Calculated properties

| Formula | Space group | Functional | Computed energy band gap [eV] | expt. |
|---|---|---|---|---|
| monoclinic Lu2 O7 Si2 | P2_1/c, no. 14 | HSE06 | 6.69 | Lu2 O7 Si2 (C2/m): optical gap 7.15 eV (10 K, exciton peak in synchrotron VUV luminescence excitation) |
| tetragonal intermetallic Pt4Fe4Ga | I4/mmm, no. 139 | HSEsol | 0.00 | - |